Calculations on Pt9ZnAl2 (P4/mmm, no. 123) with r2SCAN yield an atomic volume of 14.7 Å³/atom.
Calculations on La6Sb2BiAs3 (C2, no. 5) with HSE06 yield an atomic volume of 32.4 Å³/atom.
Calculations on Al4GeHfO10 (Amm2, no. 38) (under 2.5 GPa pressure) with HSE06 yield an atomic volume of 10.3 Å³/atom.
With r2SCAN, we obtain for Na5EuTaP4 (Cc) an atomic volume of 24.5 Å³/atom.
With PBEsol, we obtain for Al5N2P2Bi (I-4m2, no. 119) an atomic volume of 17.4 Å³/atom.
Calculations on CuAu2F8 (P2_1/c, no. 14) with r2SCAN+U yield an atomic volume of 13.7 Å³/atom.
Calculations on RbIn2TiCl6 (R3) (+1.5% biaxial strain in the (0001) plane) with PBEsol yield an atomic volume of 30.3 Å³/atom.
Calculations on TaW3Cu2 (Cmmm, no. 65) (-1.5% axial strain in the [010] direction) with PBEsol yield an atomic volume of 14.6 Å³/atom.
Calculations on MnFe6 (C2/m, no. 12) (+2% axial strain in the [010] direction) with MEAM (force field) (remark: not the ground state) yield an atomic volume of 11.9 Å³/atom.
With r2SCAN, we obtain for ScMgPt2Ga2 (P-3m1) an atomic volume of 16.7 Å³/atom.
Calculations on ordered Ga0.5Al0.5Sb (I-42d, no. 122) with PBEsol yield an atomic volume of 29.0 Å³/atom.
In the lab, Gd2Ge2O7 (P1) shows a volume of 13.02 Å³/atom (diffraction). Calculations on Gd2Ge2O7 (C2/m, no. 12) with rigid-ion Morse (force field) yield an atomic volume of 14.7 Å³/atom.